{"compound": "AcZn2AlSi", "space_group": "Imm2", "method": "r2SCAN", "energy above hull (E_hull) [meV/atom]": 4, "cohesive energy per atom [eV/atom]": 3.39, "electronic DOS g(EF) [per eV per atom]": 0.24, "Sommerfeld parameter γ from the bare DOS at EF [mJ/(mol K²)]": 2.80, "mass density [g cm⁻³]": 6.77, "ΔHf (incl. SOC) [eV/atom]": -0.439}
{"compound": "Sr2Pd6P3", "space_group": "P-62m", "method": "r2SCAN", "energy above hull (E_hull) [meV/atom]": 49, "cohesive energy per atom [eV/atom]": 4.31, "electronic DOS g(EF) [per eV per atom]": 0.23, "Sommerfeld parameter γ from the bare DOS at EF [mJ/(mol K²)]": 5.9, "mass density [g cm⁻³]": 7.54}
{"compound": "Ti3CoIr2", "space_group": "Cmmm", "method": "r2SCAN", "energy above hull (E_hull) [meV/atom]": 19, "cohesive energy per atom [eV/atom]": 6.29, "electronic DOS g(EF) [per eV per atom]": 0.41, "Sommerfeld parameter γ from the bare DOS at EF [mJ/(mol K²)]": 5.88, "mass density [g cm⁻³]": 11.28, "ΔHf (incl. SOC) [eV/atom]": -0.786}
{"compound": "MgHfRhIr", "space_group": "F-43m", "method": "r2SCAN", "energy above hull (E_hull) [meV/atom]": 0.0, "cohesive energy per atom [eV/atom]": 6.08, "electronic DOS g(EF) [per eV per atom]": 0.14, "Sommerfeld parameter γ from the bare DOS at EF [mJ/(mol K²)]": 1.32, "mass density [g cm⁻³]": 12.98, "ΔHf (incl. SOC) [eV/atom]": -0.912}
{"compound": "V2NiRu", "space_group": "P4/mmm", "method": "r2SCAN", "energy above hull (E_hull) [meV/atom]": 107, "cohesive energy per atom [eV/atom]": 5.29, "electronic DOS g(EF) [per eV per atom]": 0.91, "Sommerfeld parameter γ from the bare DOS at EF [mJ/(mol K²)]": 8.56, "mass density [g cm⁻³]": 8.63}
{"compound": "Y3FeSe", "space_group": "P21/m", "method": "r2SCAN", "energy above hull (E_hull) [meV/atom]": 86, "cohesive energy per atom [eV/atom]": 4.64, "electronic DOS g(EF) [per eV per atom]": 0.52, "Sommerfeld parameter γ from the bare DOS at EF [mJ/(mol K²)]": 6.10, "mass density [g cm⁻³]": 5.33}
{"compound": "Gd2FeCoSi2", "space_group": "P-4m2", "method": "r2SCAN", "energy above hull (E_hull) [meV/atom]": 59, "cohesive energy per atom [eV/atom]": 5.05, "electronic DOS g(EF) [per eV per atom]": 0.69, "Sommerfeld parameter γ from the bare DOS at EF [mJ/(mol K²)]": 9.72, "mass density [g cm⁻³]": 7.47}
{"compound": "LaRhGeN", "space_group": "P4/nmm", "method": "r2SCAN", "energy above hull (E_hull) [meV/atom]": 0.0, "cohesive energy per atom [eV/atom]": 5.62, "electronic DOS g(EF) [per eV per atom]": 0.33, "Sommerfeld parameter γ from the bare DOS at EF [mJ/(mol K²)]": 3.16, "mass density [g cm⁻³]": 7.88}
{"compound": "Pd3BBi", "space_group": "Pm-3m", "method": "r2SCAN", "energy above hull (E_hull) [meV/atom]": 128, "cohesive energy per atom [eV/atom]": 4.31, "electronic DOS g(EF) [per eV per atom]": 0.46, "Sommerfeld parameter γ from the bare DOS at EF [mJ/(mol K²)]": 5.40, "mass density [g cm⁻³]": 11.21, "ΔHf (incl. SOC) [eV/atom]": -0.113}
{"compound": "WRh2Pt", "space_group": "Amm2", "method": "r2SCAN", "energy above hull (E_hull) [meV/atom]": 24, "cohesive energy per atom [eV/atom]": 6.40, "electronic DOS g(EF) [per eV per atom]": 0.67, "Sommerfeld parameter γ from the bare DOS at EF [mJ/(mol K²)]": 6.28, "mass density [g cm⁻³]": 16.81, "ΔHf (incl. SOC) [eV/atom]": -0.258}
{"compound": "La2Zn4InSi3", "space_group": "P-4m2", "method": "r2SCAN", "energy above hull (E_hull) [meV/atom]": 60, "cohesive energy per atom [eV/atom]": 3.46, "electronic DOS g(EF) [per eV per atom]": 0.28, "Sommerfeld parameter γ from the bare DOS at EF [mJ/(mol K²)]": 6.6, "mass density [g cm⁻³]": 6.23}
{"compound": "KNiUTe3", "space_group": "Cmcm", "method": "r2SCAN+rVV10", "energy above hull (E_hull) [meV/atom]": 35, "cohesive energy per atom [eV/atom]": 4.10, "electronic DOS g(EF) [per eV per atom]": 0.31, "Sommerfeld parameter γ from the bare DOS at EF [mJ/(mol K²)]": 4.32, "mass density [g cm⁻³]": 6.44, "ΔHf (incl. SOC) [eV/atom]": -0.873}
{"compound": "Mg3In", "space_group": "Pmmm", "method": "r2SCAN", "energy above hull (E_hull) [meV/atom]": 31, "cohesive energy per atom [eV/atom]": 1.96, "electronic DOS g(EF) [per eV per atom]": 0.35, "Sommerfeld parameter γ from the bare DOS at EF [mJ/(mol K²)]": 3.28, "mass density [g cm⁻³]": 3.45}
{"compound": "NiPt", "space_group": "P2", "method": "r2SCAN", "energy above hull (E_hull) [meV/atom]": 68, "cohesive energy per atom [eV/atom]": 5.23, "electronic DOS g(EF) [per eV per atom]": 0.85, "Sommerfeld parameter γ from the bare DOS at EF [mJ/(mol K²)]": 4.02, "mass density [g cm⁻³]": 15.86, "ΔHf (incl. SOC) [eV/atom]": -0.059, "lab value": "NiPt (P4/mmm): formation enthalpy -19 kJ/mol (298 K, calorimetry); Pt0.5Ni0.5 (alloy, disordered fcc, Fm-3m): Sommerfeld coefficient 12.81 mJ/(mol K²) (polycrystal, disordered, low-temperature specific heat)"}
{"compound": "Sc2NbCo2", "space_group": "Immm", "method": "r2SCAN", "energy above hull (E_hull) [meV/atom]": 125, "cohesive energy per atom [eV/atom]": 4.90, "electronic DOS g(EF) [per eV per atom]": 0.69, "Sommerfeld parameter γ from the bare DOS at EF [mJ/(mol K²)]": 8.15, "mass density [g cm⁻³]": 5.92}
{"compound": "TlCrGeTe3", "space_group": "P21/m", "method": "r2SCAN+rVV10", "energy above hull (E_hull) [meV/atom]": 29, "cohesive energy per atom [eV/atom]": 3.24, "electronic DOS g(EF) [per eV per atom]": 0.05, "Sommerfeld parameter γ from the bare DOS at EF [mJ/(mol K²)]": 0.72, "mass density [g cm⁻³]": 6.71, "ΔHf (incl. SOC) [eV/atom]": -0.269}
{"compound": "Ra3Np2N6", "space_group": "I4/mmm", "method": "r2SCAN", "energy above hull (E_hull) [meV/atom]": 36, "cohesive energy per atom [eV/atom]": 4.79, "electronic DOS g(EF) [per eV per atom]": 0.56, "Sommerfeld parameter γ from the bare DOS at EF [mJ/(mol K²)]": 14.4, "mass density [g cm⁻³]": 9.46, "ΔHf (incl. SOC) [eV/atom]": -1.039}
{"compound": "ordered Hf0.25Ti0.75Ga", "space_group": "Pmma", "method": "r2SCAN", "energy above hull (E_hull) [meV/atom]": 88, "cohesive energy per atom [eV/atom]": 4.43, "electronic DOS g(EF) [per eV per atom]": 0.57, "Sommerfeld parameter γ from the bare DOS at EF [mJ/(mol K²)]": 2.70, "mass density [g cm⁻³]": 7.68, "ΔHf (incl. SOC) [eV/atom]": -0.458}
{"compound": "Ca2LaMg2", "space_group": "Cmcm", "method": "r2SCAN", "energy above hull (E_hull) [meV/atom]": 54, "cohesive energy per atom [eV/atom]": 2.35, "electronic DOS g(EF) [per eV per atom]": 0.78, "Sommerfeld parameter γ from the bare DOS at EF [mJ/(mol K²)]": 9.25, "mass density [g cm⁻³]": 2.64}
{"compound": "Ni12GaSi3", "space_group": "P4/mmm", "method": "r2SCAN", "energy above hull (E_hull) [meV/atom]": 0.0, "cohesive energy per atom [eV/atom]": 4.94, "electronic DOS g(EF) [per eV per atom]": 0.56, "Sommerfeld parameter γ from the bare DOS at EF [mJ/(mol K²)]": 21.1, "mass density [g cm⁻³]": 8.43}
{"compound": "CoNb3Te8", "space_group": "P-6m2", "method": "r2SCAN+rVV10", "energy above hull (E_hull) [meV/atom]": 48, "cohesive energy per atom [eV/atom]": 4.19, "electronic DOS g(EF) [per eV per atom]": 0.48, "Sommerfeld parameter γ from the bare DOS at EF [mJ/(mol K²)]": 13.7, "mass density [g cm⁻³]": 7.12, "ΔHf (incl. SOC) [eV/atom]": -0.404}
{"compound": "LaIr2In5", "space_group": "Immm", "method": "r2SCAN", "energy above hull (E_hull) [meV/atom]": 42, "cohesive energy per atom [eV/atom]": 4.23, "electronic DOS g(EF) [per eV per atom]": 0.45, "Sommerfeld parameter γ from the bare DOS at EF [mJ/(mol K²)]": 8.56, "mass density [g cm⁻³]": 10.07, "ΔHf (incl. SOC) [eV/atom]": -0.452}
{"compound": "ErOsB2", "space_group": "Pnma", "method": "r2SCAN", "remark": "4f levels left out", "energy above hull (E_hull) [meV/atom]": 0.0, "electronic DOS g(EF) [per eV per atom]": 0.35, "Sommerfeld parameter γ from the bare DOS at EF [mJ/(mol K²)]": 3.32, "mass density [g cm⁻³]": 12.94, "ΔHf (incl. SOC) [eV/atom]": -0.683}
{"compound": "RhPd2", "space_group": "Immm", "method": "r2SCAN", "energy above hull (E_hull) [meV/atom]": 60, "cohesive energy per atom [eV/atom]": 4.49, "electronic DOS g(EF) [per eV per atom]": 0.69, "Sommerfeld parameter γ from the bare DOS at EF [mJ/(mol K²)]": 4.89, "mass density [g cm⁻³]": 11.87}
{"compound": "Ba2Zn2Bi3", "space_group": "Cmcm", "method": "r2SCAN+rVV10", "energy above hull (E_hull) [meV/atom]": 70, "cohesive energy per atom [eV/atom]": 2.84, "electronic DOS g(EF) [per eV per atom]": 0.22, "Sommerfeld parameter γ from the bare DOS at EF [mJ/(mol K²)]": 3.64, "mass density [g cm⁻³]": 7.83, "ΔHf (incl. SOC) [eV/atom]": -0.617}
{"compound": "Rh3PdGe4", "space_group": "Pm", "method": "r2SCAN", "energy above hull (E_hull) [meV/atom]": 0.0, "cohesive energy per atom [eV/atom]": 5.04, "electronic DOS g(EF) [per eV per atom]": 0.27, "Sommerfeld parameter γ from the bare DOS at EF [mJ/(mol K²)]": 5.04, "mass density [g cm⁻³]": 9.53}
{"compound": "YBCO-124 (Ba2YCu4O8)", "method": "r2SCAN", "energy above hull (E_hull) [meV/atom]": 0.0, "cohesive energy per atom [eV/atom]": 5.00, "electronic DOS g(EF) [per eV per atom]": 0.15, "Sommerfeld parameter γ from the bare DOS at EF [mJ/(mol K²)]": 5.2, "mass density [g cm⁻³]": 6.15, "lab value": "Sommerfeld coefficient 10.99 mJ/(mol K²) (normal state, observed above Tc), density 6.1 g/cm³"}
{"compound": "WNi2Ru", "space_group": "P4/mmm", "method": "r2SCAN", "energy above hull (E_hull) [meV/atom]": 53, "cohesive energy per atom [eV/atom]": 5.90, "electronic DOS g(EF) [per eV per atom]": 0.63, "Sommerfeld parameter γ from the bare DOS at EF [mJ/(mol K²)]": 5.88, "mass density [g cm⁻³]": 13.38, "ΔHf (incl. SOC) [eV/atom]": -0.004}
{"compound": "ordered YTe0.25Se0.75", "space_group": "P63/mmc", "method": "r2SCAN+rVV10", "energy above hull (E_hull) [meV/atom]": 5, "cohesive energy per atom [eV/atom]": 5.44, "electronic DOS g(EF) [per eV per atom]": 0.37, "Sommerfeld parameter γ from the bare DOS at EF [mJ/(mol K²)]": 1.74, "mass density [g cm⁻³]": 6.00, "ΔHf (incl. SOC) [eV/atom]": -1.937}
{"compound": "La6RuRh2Ir", "space_group": "R3", "method": "r2SCAN", "energy above hull (E_hull) [meV/atom]": 41, "cohesive energy per atom [eV/atom]": 5.37, "electronic DOS g(EF) [per eV per atom]": 0.49, "Sommerfeld parameter γ from the bare DOS at EF [mJ/(mol K²)]": 11.5, "mass density [g cm⁻³]": 7.54, "ΔHf (incl. SOC) [eV/atom]": -0.573}
{"compound": "CaScGe2", "space_group": "Amm2", "method": "r2SCAN", "energy above hull (E_hull) [meV/atom]": 104, "cohesive energy per atom [eV/atom]": 4.19, "electronic DOS g(EF) [per eV per atom]": 0.57, "Sommerfeld parameter γ from the bare DOS at EF [mJ/(mol K²)]": 5.36, "mass density [g cm⁻³]": 4.43}
{"compound": "YAu2Zn3", "space_group": "C2/m", "method": "r2SCAN", "energy above hull (E_hull) [meV/atom]": 53, "cohesive energy per atom [eV/atom]": 3.05, "electronic DOS g(EF) [per eV per atom]": 0.37, "Sommerfeld parameter γ from the bare DOS at EF [mJ/(mol K²)]": 5.22, "mass density [g cm⁻³]": 10.35, "ΔHf (incl. SOC) [eV/atom]": -0.505}